DFT results

When CsTlF3 (space group Fm-3m) is calculated with r²SCAN, the E_f is -2.44 eV per atom.

When wurtzite boron arsenide (+2.4% biaxial strain in the (0001) plane) is calculated with GGA-PBEsol, the lowest zone-center optical phonon frequency (negative if imaginary) is 128.7 1/cm and the average high-frequency dielectric constant is 9.883.

We ran r²SCAN+rVV10 on CuTe2Cl (space group P21) and found that its bulk modulus is 20 GPa.

We ran vdW-DF-cx on fluorite-type lutetium dihydride (remark: without LO-TO splitting) and found that its ω_max(Γ) is 1246 1/cm. Experiment gives it a highest zone-centre phonon of 1200 cm⁻¹ (powder, Raman spectroscopy).

We ran r²SCAN on tetragonal SrAuH (space group P4/nmm, #129) and found that its crystallographic density Dx is 7.74 g/cc and its cohesive energy (E_coh) is 3.17 eV per atom.

When ZnIn2S4 (space group Imma) (element: Zn) is calculated with PET-MAD, harmonic (on a structure that the potential relaxed and DFT didn't), the lowest zone-center optical phonon frequency (MLIP, imaginary shown as negative) is 44 1/cm, the highest zone-centre mode wavenumber from an ML force field neglecting LO/TO splitting is 377 1/cm, the lowest phonon frequency at cell-doubling wavevectors from a machine-learning potential (negative if imaginary) is 41 1/cm, the imaginary soft-mode frequency from an ML potential (most negative value, 0 if none) is 0 1/cm, the maximum phonon frequency (machine-learning potential) is 381 1/cm and the average phonon frequency from a machine-learning interatomic potential is 189 1/cm.

We ran HSE06@PBE on B1 barium sulfide and found that its computed Eg^dir is 3.157 eV. Measurements on BaS (Fm-3m) find a smallest direct gap of 3.94 eV (NaCl structure, 2 K, at X).

When tetragonal tungsten thiotetrabromide (space group I4, #79) is calculated with HSE, the computed lowest direct bandgap is 2.29 eV.

We ran vdW-DF-C09 on L12 Pt3In (space group Pm-3m) and found that its N(E) within ~0.2 eV of EF is 0.757 states/eV per atom and its avg. Fermi velocity vF is 3.911 10⁵ m/s.

We ran r²SCAN on orthorhombic KP4N7 (space group Pnma, #62) (gap: HSE06, wavelength: 589, thickness: 500) and found that its computed Kane energy at the minimum direct band gap is 0.00 eV.

We ran r²SCAN on tetragonal Ti2CN (space group P4/nmm, #129) (2 + 2 superlattice) and found that its atomic volume is 9.8 Å³/atom.

We ran r²SCAN on orthorhombic Lu3Ir2Ge3 (space group Cmcm, #63) and found that its integrated solar absorptance A_sol of an optically flat surface is 50 %, its quasi-static Q_LSPR (−ε1/ε2) at 633 nm is 0.00, its 633 nm reflectivity is 48 %, its visible light transmission (VLT) at 10 nm film thickness is 34 %, its difference in reflectivity between polarization directions at a wavelength of 633 nm is 6 points and its principal plasma energy ratio ħω_p,mid/ħω_p,max is 0.64.

We ran r²SCAN+rVV10 on cubic TaAl (space group Pm-3m, #221) and found that its N(E) within ~0.2 eV of EF is 0.870 states/eV per atom.

When trigonal Li2CdZnP2 (space group P3m1, #156) is calculated with r²SCAN+rVV10, the crystallographic density Dx is 4.20 g/cc, the formation energy ΔEcp relative to the most competing phases is 70 meV/atom and the cohesive energy (E_coh) is 2.75 eV per atom.

We ran r²SCAN on trigonal CdSbAsO6 (space group P312, #149) and found that its net magnetization is 0.00 Bohr magnetons per atom.

When rhombohedral barium hexafluorostannate (space group R-3, #148) is calculated with GGA-PBE, the crystallographic density Dx is 4.87 g/cc, the formation energy ΔEcp relative to the most competing phases is -136 meV/atom and the cohesive energy (E_coh) is 4.57 eV per atom.

When CrV2SbO8 (space group C2/m) is calculated with HSE, the net magnetization is 0.42 Bohr magnetons per atom.

We ran r²SCAN on BaRuAsF (space group P4/nmm) and found that its crystallographic density Dx is 6.71 g/cc, its formation energy ΔEcp relative to the most competing phases is -13 meV/atom, its cohesive energy (E_coh) is 5.11 eV per atom and its electronic DOS g(EF) is 0.17 per eV per atom.

We ran r²SCAN+D3(BJ)-ATM on the (001) face of monoclinic GeSiN2O (space group P21, #4) (14.4 Å film) and found that its surface energy γ is 1.80 J m⁻².

When tetragonal CsMoCl4 (space group P4/mbm, #127) is calculated with r²SCAN+rVV10, the net magnetization is 0.00 Bohr magnetons per atom.

We ran r²SCAN on CaFeO(BO3) (space group Cm) and found that its crystallographic density Dx is 3.66 g/cc, its formation energy ΔEcp relative to the most competing phases is 49 meV/atom and its cohesive energy (E_coh) is 6.00 eV per atom.

We ran r²SCAN+rVV10 on tetragonal Rb2FeBr5 (space group P4/mmm, #123) and found that its crystallographic density Dx is 3.79 g/cc, its formation energy ΔEcp relative to the most competing phases is 37 meV/atom and its cohesive energy (E_coh) is 3.10 eV per atom.

We ran r²SCAN+rVV10 on trigonal BeGeN2 (space group P-3m1, #164) and found that its net magnetization is 0.00 Bohr magnetons per atom.

We ran r²SCAN+U on tetragonal LaCe2I2Br5 (space group I4/mmm, #139) (remark: the magnetic order is undecided) and found that its largest local moment is 1.49 μB, its net magnetization is 0.14 T, its magnitude of the spin polarisation of the Fermi-level density of states is 100 % and its energy by which FM order is favored over the best competing order is -19 meV per magnetic atom.

When Co2HfGe (space group Fm-3m) is calculated with r²SCAN, the crystallographic density Dx is 11.36 g/cc, the cohesive energy (E_coh) is 5.36 eV per atom and the electronic DOS g(EF) is 0.17 per eV per atom.

We ran GGA-PBEsol on LiYSe2 (space group R-3m) and found that its cell length a is 4.012 Å, its c lattice constant is 19.16 Å, its crystallographic density Dx is 4.736 g/cc and its nearest-neighbor distance averaged over all atoms is 2.803 Å.

When tetragonal magnesium metavanadate (space group I4/mmm, #139) is calculated with r²SCAN, the crystallographic density Dx is 1.49 g/cc and the cohesive energy (E_coh) is 5.74 eV per atom.

When MnF2 (space group Pbcn) is calculated with r²SCAN+U, the bulk modulus is 80 GPa. Measurements on MnF2 (rutile, P42/mnm) find a bulk modulus of 88.3 GPa (single crystal, 293 K, from measured elastic constants, ultrasonic light diffraction).

When CsLiMoO4 (space group I-4) is calculated with r²SCAN, the E_f is -2.26 eV per atom.

When hexagonal NaRh3B2 (space group P6/mmm, #191) is calculated with r²SCAN, the crystallographic density Dx is 7.68 g/cc, the formation energy ΔEcp relative to the most competing phases is -44 meV/atom, the cohesive energy (E_coh) is 5.35 eV per atom and the electronic DOS g(EF) is 0.27 per eV per atom.

When tetragonal NaMnVF6 (space group P42nm, #102) is calculated with r²SCAN+U, the transport spin polarization for the optimal current direction is 0.0 %, the maximal altermagnetic spin-splitting energy is 0.00 eV, the average altermagnetic spin splitting is 0.000 eV and the energy of the lowest non-altermagnetic order relative to the lowest altermagnetic order is -0.3 meV per magnetic atom.

We ran r²SCAN+rVV10 on monoclinic tellurium dioxide (space group P21/c, #14) (remark: without LO-TO splitting) and found that its ω_max(Γ) is 765 1/cm. Experimentally, TeO2 (P41212) has a highest zone-centre phonon of 786 cm⁻¹ (at 85 K, by Raman scattering, on a single crystal).